DFT results

DFT (PBE) gives rocksalt TaC (+3.6% uniaxial strain along [001]) an average DOS within approximately ±0.2 eV of the Fermi level of 0.331 states/eV per atom, an average electron speed at the Fermi level of 9.222 10⁵ m/s, an isotropically averaged Drude plasma energy of 8.005 eV, an intraband plasma frequency ωp (E ∥ ab) of 8.092 eV, a c-axis Drude plasma frequency of 7.828 eV and a direction-averaged ρλ of 7.205 10⁻¹⁶ Ω m². As measured, unstrained TaC (Fm-3m) has a plasma energy of 7.9 eV (fit to optical phase data).